Measurements on CuInO2 (R-3m) at ambient pressure find a volume of 13.60 Å³/atom (diffraction). PET-MAD-S 1.6+D3(BJ) (machine-learned potential) gives 2H-copper indium oxide (pressure: 4 GPa) an average volume per atom of 13.1 A^3/atom.

PBE predicts that Li<sub>13</sub>Si<sub>3</sub> (No. 221) has an average volume per atom of 15.4 A^3/atom.

rev-vdW-DF2 gives CaGa2Se2Br2 (P3m1) an average volume per atom of 27.8 A^3/atom.

Experiment gives Cu (Fm-3m) a volume of 11.81 Å³/atom (diffraction). SCAN predicts that fcc copper has an average volume per atom of 11.3 A^3/atom.

In the lab, SnO2 (P42/mnm) shows a volume of 11.92 Å³/atom (diffraction). PBE gives fluorite-type stannic oxide (No. 225) an average volume per atom of 11.3 A^3/atom.

PBE predicts that BaIrAl<sub>4</sub>Si<sub>2</sub> (No. 123) has an average volume per atom of 19.4 A^3/atom.

Experiment gives NaBr (Fm-3m) a volume of 26.65 Å³/atom (305 K, diffraction). PBEsol predicts that rock-salt NaBr (Fm-3m) has an average volume per atom of 26.1 A^3/atom.

r²SCAN+D4 predicts that Ge<sub>5</sub>Sb<sub>2</sub>Te<sub>5</sub> (No. 8) has an average volume per atom of 28.4 A^3/atom.

MACE-MPA-0 (machine-learned potential) predicts that BaPbOS (No. 160) (uniaxial [0001] strain of +2%) has an average volume per atom of 25.2 A^3/atom.

PBE predicts that RbEuGdS3 (P3m1) has an average volume per atom of 27.7 A^3/atom.

r²SCAN+D4 predicts that gallaborane (No. 63) has an average volume per atom of 11.7 A^3/atom.

As measured, ZrNCl (R-3m) has a volume of 17.29 Å³/atom (diffraction). r²SCAN+D3 predicts that zirconium chloronitride (No. 166) has an average volume per atom of 17.3 A^3/atom.

r²SCAN+rVV10 gives SnICl (Pnma) an average volume per atom of 30.4 A^3/atom.

Experiment gives Li2S (Fm-3m) a volume of 15.62 Å³/atom (diffraction). PBE+D2 predicts that antifluorite Li2S (Fm-3m) has an average volume per atom of 15.5 A^3/atom.

r²SCAN+rVV10 predicts that Zr2SBr2 (R-3m) has an average volume per atom of 21.9 A^3/atom.

Experimentally, unstrained PtS (P42/mmc) has a volume of 18.36 Å³/atom (diffraction). PBE predicts that PtS (P42/mmc) (+0.5% uniaxial strain along [001]) has an average volume per atom of 19.1 A^3/atom.

Experiment gives LaAlO3 (Pm-3m) a volume of 11.08 Å³/atom (diffraction). SevenNet-0 (machine-learned potential) gives cubic perovskite lanthanum aluminum oxide an average volume per atom of 11.1 A^3/atom.

GFN1-xTB (tight binding) gives InAl<sub>2</sub>P<sub>2</sub>As (No. 119) (biaxial ε<sub>∥</sub> = -3%, (001) plane) an average volume per atom of 22.4 A^3/atom.

rev-vdW-DF2 predicts that Ti2CdH2 (I4/mmm) has an average volume per atom of 11.6 A^3/atom.

r²SCAN+D4 predicts that Lu<sub>2</sub>I<sub>2</sub>Br (No. 12) has an average volume per atom of 32.6 A^3/atom.

r2SCAN predicts that ordered ThTe<sub>0.5</sub>Se<sub>0.5</sub> (No. 123) has an average volume per atom of 26.7 A^3/atom.

r2SCAN gives KCo2S2 (I4/mmm) an average volume per atom of 18.4 A^3/atom.

r²SCAN+rVV10 predicts that Sr<sub>2</sub>Ti<sub>2</sub>As<sub>2</sub>H<sub>3</sub> (No. 139) has an average volume per atom of 16.9 A^3/atom.

PBE predicts that SrPt2 (Fd-3m) has an average volume per atom of 20.4 A^3/atom.